According to r²SCAN+D3(BJ), C<sub>10</sub>H<sub>8</sub>Br<sub>2</sub>F<sub>2</sub>N<sub>2</sub>Pt (space group P-1, no. 2) (under an applied pressure of 0.5 GPa) has an average electron effective mass of 1.75 m₀. According to r2SCAN meta-GGA, Mn<sub>5</sub>Rh<sub>6</sub>Ge (manganese rhodium germanide) (space group Immm, no. 71) has a Mn 3d electron count per atom (filled states) of 5.5, a centroid of the occupied Mn 3d PDOS (E<sub>F</sub> = 0) of -2.77 eV, a Rh 4d electron count per atom (filled states) of 8.5, a centroid of the occupied Rh 4d PDOS (E<sub>F</sub> = 0) of -2.71 eV, a Ge 4s electron count per atom (filled states) of 1.4 and a centroid of the occupied Ge 4s PDOS (E<sub>F</sub> = 0) of -9.72 eV. According to HSE06 + SOC, BaP3 (space group C2/m) has a 600 K thermoelectric power (TEP) without doping of -420 uV/K and a 900 K thermoelectric power (TEP) without doping of -344 uV/K. According to v2-sregTM, ScPd<sub>6</sub>Sb (scandium palladium antimonide) (space group P4/mmm, no. 123) (biaxial ε<sub>∥</sub> = +2.4%, (100) plane) has a near-Fermi-level density of states (DOS, window half-width ≈ 0.2 eV) of 0.370 states/eV per atom. At the r²SCAN+rVV10 level, amorphous Ti50Si24La13Nb13 oxide (remark: a learned potential made the glass) shows a specific heat capacity in the harmonic approximation at 100 K of 0.218 kJ/(kg K), a specific heat capacity in the harmonic approximation at 150 K of 0.339 kJ/(kg K), a specific heat capacity in the harmonic approximation at 200 K of 0.436 kJ/(kg K), a specific heat capacity in the harmonic approximation at 250 K of 0.511 kJ/(kg K), a specific heat capacity in the harmonic approximation at 300 K of 0.568 kJ/(kg K) and a specific heat capacity in the harmonic approximation at 400 K of 0.646 kJ/(kg K). According to r²SCAN shifted to the HSE06 gap, Tl2PtTe3O12 (space group R-3m) has a direct-transition absorption onset at α = 1 × 10⁴ cm⁻¹ of 3.40 eV, a theoretical blueshift of the absorption onset from the bandgap of 0.36 eV, a direct-transition absorption onset at α = 10 × 10⁴ cm⁻¹ of 3.73 eV, an α<sub>direct</sub> at λ = 589 nm of 0.00 per μm and a theoretical maximum power conversion efficiency of a 0.5 μm thick solar cell from direct absorption of 1.9 %. At the HSE06 hybrid DFT level, Na5Tb4Si4O16F (space group I-4) shows an ε<sub>∞</sub> of 2.88, an index of refraction of 1.70, a linear birefringence of 0.011, a below-gap reflectance of 0.067 and an electronic polarisability of 33.5 Å³ per formula unit. At the r2SCAN meta-GGA level, the (01-12) surface plane of HfTa<sub>2</sub>C<sub>2</sub> (hafnium tantalum carbide) (space group P-3m1, no. 164) shows a γ<sub>surf</sub> of 2.20 J m⁻². At the DFT (PBEsol) level, scheelite-type ZrGeO<sub>4</sub> (biaxial ε<sub>∥</sub> = -0.8%, (100) plane) shows a lowest ω<sub>opt</sub>(Γ) (< 0 if imaginary) of 160.3 cm⁻¹. According to r2SCAN meta-GGA, La<sub>2</sub>PtN<sub>2</sub> (lanthanum platinum nitride) (space group I4/mmm, no. 139) has a V/N of 17.9 Å³/atom. According to DFT (PBEsol), the (0 5 1) surface plane of Ca<sub>5</sub>YGe<sub>3</sub> (calcium yttrium germanide) (space group Imm2, no. 44) has a γ<sub>surf</sub> of 0.69 J m⁻². At the HSE06 hybrid DFT level, the (1 0 1) surface plane of C<sub>24</sub>H<sub>18</sub>CuN<sub>2</sub>O<sub>8</sub> (space group P-1, no. 2) (terminated by NH (out of C<sub>5</sub>O<sub>2</sub>NH<sub>4</sub>), with C (out of C<sub>3</sub>OH), H (out of OH<sub>2</sub>) and C beneath, from the bulk band edges) shows an E<sub>vac</sub> − E<sub>CBM</sub> of 3.38 eV. At the r2SCAN meta-GGA level, Ti<sub>2</sub>V<sub>3</sub>Al<sub>3</sub> intermetallic (space group Pmmm, no. 47) shows a DOS(E<sub>F</sub>) of 0.44 per eV per atom. When BaSi2 (Pnma) is measured, the thermal conductivity is 1.55 W/(m K) (293 K). At the r2SCAN meta-GGA level, orthorhombic BaSi2 (space group Pnma) (temperature: 300) shows a κ<sub>L</sub> along the highest-κ direction at 300 K (r2SCAN, BTE) of 1.58 W/(m K), an isotopically pure average lattice thermal conductivity at 300 K (r2SCAN, BTE) of 1.45 W/(m K), a four-phonon contribution to the total scattering rate of heat-carrying phonons at 300 K (BTE, r2SCAN) of 5.1 %, a phonon mean free path at 50% cumulative lattice thermal conductivity at 300 K (BTE, r2SCAN) of 34.3 nm, a κ<sub>ph</sub>,a (300 K, r2SCAN BTE) of 1.31 W/(m K) and a κ<sub>L</sub> along b at 300 K (r2SCAN, phonon BTE) of 1.58 W/(m K). According to r2SCAN meta-GGA, Hf<sub>3</sub>TaRh<sub>2</sub> intermetallic (space group P4/mmm, no. 123) has a second-order elastic constant C<sub>11</sub> of 236 GPa, a second-order elastic constant C<sub>12</sub> of 177 GPa, a second-order elastic constant C<sub>13</sub> of 130 GPa, a second-order elastic constant C<sub>33</sub> of 241 GPa, a second-order elastic constant C<sub>44</sub> of 70.4 GPa and a second-order elastic constant C<sub>66</sub> of 75.4 GPa. According to r²SCAN+rVV10, the (10-11) surface plane of hexagonal BaTiSe<sub>3</sub> (terminated by half a layer of Se, with BaSe beneath) has an electron work function of 5.13 eV. Measurements on CaSnO3 (Pm-3m) find a = 3.8 Å (diffraction). Measurements on CaSnO3 (perovskite type, Pnma) find a density of 5.572 g/cm³ (X-ray cell volume). At the HSE06 hybrid DFT level, cubic perovskite CaSnO3 (space group Pm-3m) shows a calculated density of 5.314 g/cm3, a mean nearest-neighbour (NN) spacing of 2.173 Å, an a-axis lattice constant of 4.013 Å and an average distance from the Sn site to its 6 nearest neighbors of 2.006 Å. At the PBEsol+DMFT level, a Li-on-Si substitution in CsCl-type CoSi (1 out of 16) shows a maximum long-time d-shell magnetic moment in the paramagnetic phase of 0.275 Bohr magnetons and a largest instantaneous d-shell moment m<sub>inst</sub> of 1.322 Bohr magnetons. At the r²SCAN+rVV10 level, C<sub>15</sub>H<sub>13</sub>MnNO<sub>5</sub> (space group P-1, no. 2) shows a magnetic moment per atom of 0.00 μB per atom. At the r2SCAN meta-GGA level, LaRh<sub>4</sub>O<sub>8</sub> (lanthanum rhodium oxide) (space group C2/m, no. 12) shows a DOS(E<sub>F</sub>) of 0.16 per eV per atom. According to MACE-MPA-0 (machine-learned potential), a neutral Ga vacancy (site 2 of 5) in Ga8AsSb7 (space group Amm2) (32-atom cell, from the pure elements) has a formation enthalpy of 1.31 eV. Measurements on La2Co3 (Cmce) find a Néel temperature of 315 K. According to r²SCAN linear response, Monte Carlo, La2Co3 (space group Cmce) (transition: Néel) has a T_N (linear response) of 949 K. According to r2SCAN meta-GGA, Zn<sub>3</sub>TeS<sub>2</sub> (space group Cc, no. 9) (calculated at 600 K) has a frequency at which the normalised accumulated lattice thermal conductivity for 100 nm crystallites reaches 50% of 49 cm⁻¹ and a frequency at which the normalised accumulated lattice thermal conductivity for 100 nm crystallites reaches 90% of 110 cm⁻¹. At the HSE06 hybrid DFT level, RbScS<sub>2</sub> (rubidium scandium sulfide) (space group P6<sub>3</sub>/mmc, no. 194) (with the lattice vectors of CsScS<sub>2</sub>) shows a theoretical E<sub>gap</sub> of 2.84 eV.